Computed values

| Compound | Space group | System | measured | Theory | Remark | Result |
|---|---|---|---|---|---|---|
| Ba3Pd9Sn2 | Immm, no. 71 | - | - | r2SCAN | - | mean imaginary dielectric constant ε₂ due to interband transitions at wavelengths of 800 to 2500 nm 31 |
| BaSrSiO4 | P212121, no. 19 | evaluated at temperature T = 300 K | - | r2SCAN | - | median MFP of heat-carrying phonons 14 nm; median vg (heat carriers) 2.6 km/s; median relaxation time of heat-carrying phonons 4.9 ps |
| La2Pt3SnGe4 | P-4m2 | - | - | r2SCAN | - | L* value 77; a* coordinate in CIELAB color space 1; yellowness (b*) 2; chroma C* 3 |
| WC2 | R-3m, no. 166 | - | - | PET-OMat-S (machine-learned potential) | - | stiffness matrix element C11 561.7 GPa; stiffness matrix element C12 283.9 GPa; stiffness matrix element C13 274.4 GPa; stiffness matrix element C33 764.5 GPa; stiffness matrix element C44 -15.62 GPa |
| AcGeRuO6 | P-31c | - | - | HSE06 | - | calculated minimum direct band gap 2.65 eV |
| LaFeGe | P4/nmm, no. 129 | - | - | r2SCAN | - | lanthanum 5d occupation number per atom 2.3; La 5d-band center vs. EF (occupied states) -2.14 eV; lanthanum 4f occupation number per atom 0.2; La 4f-band center vs. EF (occupied states) -1.76 eV; iron 3d occupation number per atom 6.7; Fe 3d-band center vs. EF (occupied states) -2.77 eV |
| L1₂-ordered Pt3Ag | - | evaluated at temperature T = 300 K | - | r2SCAN | metallic, and in good metals electrons carry most of the heat; the lattice part leaves out scattering by electrons, so may be too high | carrier thermal conductivity at 300 K according to the Wiedemann–Franz law 82 W/(m·K); lattice heat conductivity 5.3 W/(m·K); monoisotopic lattice thermal conductivity 5.3 W/(m·K); κ_lat (grain size 100 nm) 4.1 W/(m·K); lattice contribution to the thermal diffusivity 2.1 mm²/s; constant-volume volumetric heat capacity ρc_v 2.57 MJ/(m³ K); anharmonic phonon linewidth as a percentage of phonon frequency (weighted by heat capacity) 1.8 |
| TiNbAu | P4/nmm | +1.6% uniaxial strain along [100] | - | PBEsol | - | volume per atom 17 Å^3/atom |
| AgInTe2 | I-42d | +0.5% biaxial strain in the (100) plane | unstrained AgInTe2 (I-42d): volume = 33.02 Å³/atom (diffraction) | PBEsol | - | volume per atom 33 Å^3/atom |
| Ba3GeP4 | Pnma, no. 62 | - | - | r2SCAN+rVV10 | - | band center ε_3p − E_VBM of occupied P states -1.82 eV |
| Ga4GeSb2Te | I-42m, no. 121 | Ga-site Gd, optimal growth conditions for forming the defect | - | r2SCAN+rVV10 with HSE06 band edges | - | formation energy at the VBM for charge state +2 3.40 eV; formation energy at the VBM for charge state +1 2.84 eV; formation energy at the VBM for charge state 0 2.47 eV; formation energy at the VBM for charge state -1 3.76 eV; formation energy at the VBM for charge state -2 5.21 eV |
| Na3Mn2AsO6 | C2/m | - | - | SevenNet-0 (machine-learned potential) | - | lowest q = 0 optical phonon frequency ν_opt (minus sign if imaginary) 100.8 cm-1 |
| YRh5 | P6/mmm, no. 191 | - | - | r2SCAN | - | rigidity modulus 83 GPa; modulus of elasticity in tension 218 GPa |
| Ba4PBiO | I4mm, no. 107 | - | - | HSE06 | - | volume per atom 35 Å^3/atom |
| AcHICl | R3m | at 300 K | - | r2SCAN+rVV10 | - | median group velocity of heat-carrying phonons along the direction of highest thermal conductivity 1.7 km/s; median lifetime of heat-carrying phonons along the direction of highest thermal conductivity 17 ps |
| RbAcSiO4 | P21/m | - | - | r2SCAN | - | calculated minimum direct band gap 4.91 eV; calculated Eg^SOC 4.81 eV |
| Mg3MoO6 | R3, no. 146 | - | - | r2SCAN | - | vibrational frequency with the highest IR intensity 492 cm-1; maximum IR mode intensity 1780 km/mol; total infrared absorption intensity 10061 km/mol; highest polar LO phonon frequency 811 cm-1 |
| NaBaP3O9·3H2O | P-1, no. 2 | - | - | r2SCAN | - | second-order elastic constant C24 2.2 GPa; second-order elastic constant C25 -3.1 GPa; second-order elastic constant C26 0.1 GPa; second-order elastic constant C34 2.5 GPa; second-order elastic constant C35 -2.1 GPa; second-order elastic constant C36 5.9 GPa |
| FeGa2GeO6 | C2/c, no. 15 | - | - | r2SCAN+U | - | splitting between the top valence band and the next same-spin band 0.18 eV |
| Mg2Co3Si | P63/mmc | - | - | r2SCAN | - | unscreened Drude plasma frequency ħω_p 2.41 eV; smallest eigenvalue of the unscreened plasma frequency tensor 2.34 eV; energy of the lowest plasmon mode 17.32 eV; −ε1/ε2 at 633 nm 0.26; αs (opaque sample) 40 %; T_vis of a 10 nm film 23 % |
| RhCo2Ni2Al5 | P4/mmm, no. 123 | - | - | HSE06 | - | E_form -0.7 eV/atom |
| AgYS2 | I41/amd, no. 141 | - | - | optB88-vdW | - | calculated energy gap 0.7 eV |
| Ru2Si | - | thin (010)-oriented layer, t ≈ 8 Å, outermost Ru atoms replaced with Pd | - | HSE12 | - | DOS within ~0.2 eV of EF 0.308 states/eV per atom |
| RbSiF5 | P-3m1 | (0001) surface | - | r2SCAN+rVV10 | - | surface ionisation energy 8.4 eV |